Simulation summary

When GeAsS (Pnna) (at 600 K) is calculated with r2SCAN+rVV10, the third-order force as a percentage of the second-order force for classical thermal displacements is 21, the 4ph percentage of the scattering rate of heat-carrying modes is 18 and the percent of lattice heat conduction due to interband phonon tunneling is 5.

We ran r2SCAN on Ca6Ir2Au (Immm) and found that its plasma frequency ωp is 2.16 eV, its root-mean-square Fermi velocity is 3.53 ×10⁵ m/s, its product of resistivity and mean free path is 39.5 ×10⁻¹⁶ Ω m², its minimum plasma energy ħω_p is 2.09 eV, its ωp,max is 2.23 eV and its resistivity–mean free path product along the best axis is 38.4 ×10⁻¹⁶ Ω m².

We ran r2SCAN on interstitial Cu in Li2CrO4 (R-3) (remark: with one Li atom pushed out of its site) and found that its binding energy of a single interstitial Cu atom is -1.20 eV and its relaxation volume Ω_rel of an interstitial copper atom is -1.1 Å3.

When glassy Si0.66Ca0.34O1.228N0.288 is calculated with r2SCAN+rVV10 (remark: a learned potential made the glass; this method failed its lab check; its conductivities tend to be low), the Allen–Feldman thermal conductivity κAF at 300 K is 0.880 W/mK and the thermal diffusivity (300 K) is 0.434 mm²/s.

We ran r2SCAN on chalcopyrite ZnSiSb2 and found that its atomic volume is 27.4 Å3/atom.

We ran PET-OMAD-S (machine-learned potential) on AgBGe4N4 (P-43m, #215) (remark: doubtful: the cell is unstable against strain in DFT) and found that its G_VRH is 2.85 GPa, its isotropic Young's modulus in the Voigt–Reuss–Hill (VRH) scheme is 8.33 GPa, its elastic stiffness constant C11 is 35.07 GPa, its elastic stiffness constant C12 is 32.58 GPa, its elastic stiffness constant C44 is 4.91 GPa and its Poisson's ratio (Hill) is 0.459.

We ran r2SCAN on AuNiO2 (P63/mmc, #194) (at the lattice parameters of AuRhO2) and found that its lowest optical phonon frequency at Γ (imaginary shown as negative) is 51.19 cm-1.

When TaRuAu(110) surface (I4mm, #107) (film 9.3 angstroms in thickness) is calculated with HSE06, the calculated E_gap is 0.00 eV.

We ran r2SCAN+rVV10 shifted to the HSE06 gap on BAsSe4 (I-4) and found that its calculated blueshift of the absorption onset from the bandgap is 0.92 eV, its direct absorption onset at α = 10 μm⁻¹ is 2.33 eV, its linear absorption coefficient (direct transitions, 589 nm) is 2.1 per μm and its maximum theoretical PV efficiency for a 0.5-micrometer-thick absorber (direct absorption only) is 11.3 %.

When TlCrGe2Br8 (P-3, #147) is calculated with r2SCAN+U+rVV10, the atomic volume is 29.1 Å3/atom.

When BaPd2H4 (I41/a, #88) is calculated with r2SCAN, the first-neighbor distance r(Pd–H) is 1.73 Å and the first-neighbor distance r(Ba–H) is 2.67 Å.

We ran r2SCAN on MgZrS2 (P63/mmc) and found that its E_form is -1.69 eV/atom.

We ran r2SCAN on Mg4Cu5Zn (P4/mmm, #123) and found that its ε1 at 633 nm is -17 and its imaginary permittivity ε″ at 633 nm is 20.

When CrFe4Pd (F-43m, #216) is calculated with PBEsol (remark: doubtful), the bulk elastic modulus is 186 GPa.

We ran r2SCAN on YbGa2 (P63/mmc, #194) and found that its E_form is -0.67 eV/atom.

We ran r2SCAN on α-manganese(II) telluride and found that its AFM ordering temperature (TN) is 358 K, its mean-field critical temperature is 493 K, its θCW is -547 K, its bandwidth of spin-wave excitations is 56 meV, its maximum magnon velocity is 25 km/s and its lowest magnon propagation speed is 16 km/s. As measured, it has a Néel temperature of 307 K (NiAs (B8_1) type, from susceptibility maximum, resistivity and specific heat anomalies) and a Curie-Weiss temperature of -585 K (from the magnetic susceptibility).